a learned potential, harmonic, on a structure that the potential relaxed and DFT didn't predicts that barium titanate (C2221, #20) has a lowest optical phonon at Γ (negative if imaginary) by a learned potential of -14 cm⁻¹, a highest phonon at Γ without the LO shift by a learned potential of 814 cm⁻¹, a lowest phonon among the waves that double the cell (negative if imaginary) by a learned potential of 15 cm⁻¹, a most imaginary phonon (negative, or 0 if there is none) by a learned potential of -14 cm⁻¹ and a top of the phonon spectrum by a learned potential of 814 cm⁻¹. As measured, BaTiO3 (P4mm) has a highest zone-centre phonon of 515 cm⁻¹ (single crystal, Raman).

a learned potential, harmonic, on a structure that the potential relaxed and DFT didn't predicts that KPb2SbTe4 (Imma) has a lowest optical phonon at Γ (negative if imaginary) by a learned potential of -101 cm⁻¹, a highest phonon at Γ without the LO shift by a learned potential of 178 cm⁻¹, a lowest phonon among the waves that double the cell (negative if imaginary) by a learned potential of -92 cm⁻¹, a most imaginary phonon (negative, or 0 if there is none) by a learned potential of -101 cm⁻¹ and a top of the phonon spectrum by a learned potential of 180 cm⁻¹.

a learned potential, harmonic, on a structure that the potential relaxed and DFT didn't predicts that Lu5ScGa10O24 (I-4c2, #120) has a lowest optical phonon at Γ (negative if imaginary) by a learned potential of 85 cm⁻¹, a highest phonon at Γ without the LO shift by a learned potential of 789 cm⁻¹, a lowest phonon among the waves that double the cell (negative if imaginary) by a learned potential of 80 cm⁻¹, a most imaginary phonon (negative, or 0 if there is none) by a learned potential of 0 cm⁻¹, a top of the phonon spectrum by a learned potential of 789 cm⁻¹ and a mean phonon frequency by a learned potential of 376 cm⁻¹.

a learned potential, harmonic, on a structure that the potential relaxed and DFT didn't predicts that BaRuSb3 (I4mm) (element: Sb) has a lowest optical phonon at Γ (negative if imaginary) by a learned potential of 83 cm⁻¹, a highest phonon at Γ without the LO shift by a learned potential of 213 cm⁻¹, a lowest phonon among the waves that double the cell (negative if imaginary) by a learned potential of 51 cm⁻¹, a most imaginary phonon (negative, or 0 if there is none) by a learned potential of 0 cm⁻¹, a top of the phonon spectrum by a learned potential of 225 cm⁻¹ and a mean phonon frequency by a learned potential of 122 cm⁻¹.